Calculated properties

| Compound | Symmetry | System | Theory | Remark | K_0 [GPa] | experiment |
|---|---|---|---|---|---|---|
| brannerite-type ZnV2O6 | - | - | r²SCAN | - | 60 | bulk modulus 129 GPa (monoclinic ambient phase, 300 K, high-pressure synchrotron powder XRD) |
| Ir2CuZn | C2/m | - | r²SCAN | - | 247 | - |
| Y3InS6 | Cmc21 | - | r²SCAN | - | 67 | - |
| TiPt2Al | P4/mmm | on the lattice of TiCu2Al | EAM (force field) | doubtful: it relaxed to a cell whose proportions differ from the given one's by over 8% | 229 | - |
| Rb3AuGe4 | Pmmn | - | r²SCAN | - | 20 | - |
| Sc3MgO | Pm-3m | - | r²SCAN | - | 90 | - |
| ordered InAs0.25Sb0.75 | I-42m | - | PET-OMAD-S (machine-learned potential) | - | 44 | - |
| YNb6Sn6 | P6/mmm | - | r²SCAN | - | 125 | - |
| PbBiPO6 | P312 | - | r²SCAN | - | 113 | - |
| Mn4H3 | P-42m | - | r²SCAN | - | 80 | - |
| YSb3O9 | Cmcm | - | r²SCAN | - | 152 | - |
| Hf6Ni7Al16 | Fm-3m | - | r²SCAN | - | 146 | - |
| ZnAu2O4 | I41/amd | - | r2SCAN+U+rVV10 | - | 94 | - |
| TlSb | F-43m | - | r2SCAN+rVV10 | - | 38 | - |
| Zr3C2Sb | P63/mmc | - | r²SCAN | - | 162 | - |
| Ga3Al3As4Sb2 | P3m1 | - | PET-OMAD-S (machine-learned potential) | - | 58 | - |
| La3Ti3Al2C2 | Fmmm | - | GGA-PBEsol | - | 90 | - |
| MgFeGaO4 | Imma | - | r2SCAN+U | - | 179 | - |
| Mn2Co2Ni2InGa | P-4m2 | - | r²SCAN | - | 159 | - |
| CsCl-type CoAl | - | - | vdW-DF-cx | - | 191 | bulk modulus 162 GPa |
| Y2RhIrGe2 | Pmc21 | - | r²SCAN | - | 136 | - |
| Sc2ZrIr | Cmcm | - | r²SCAN | - | 84 | - |
| Zn3ScAlO6 | R3m | - | r²SCAN | - | 175 | - |
| YMgPt2P2 | P63/mmc | - | r²SCAN | - | 123 | - |